Calculated properties

When hexagonal Hf₅Si₃ (space group P6₃/mcm) is calculated with r²SCAN, the mean atomic volume is 18.3 Å³ per atom.
When Ir is calculated with GGA-PBEsol, the mean atomic volume is 14.1 Å³ per atom. In experiments on it, the volume is 14.15 Å³/atom (diffraction).
We ran r²SCAN on perovskite SrPdH₃ and found that its mean atomic volume is 11.2 Å³ per atom.
We ran PET-OMat-S (machine-learned potential) on trigonal TaMo₂ (space group P3̄m1) and found that its mean atomic volume is 16.5 Å³ per atom.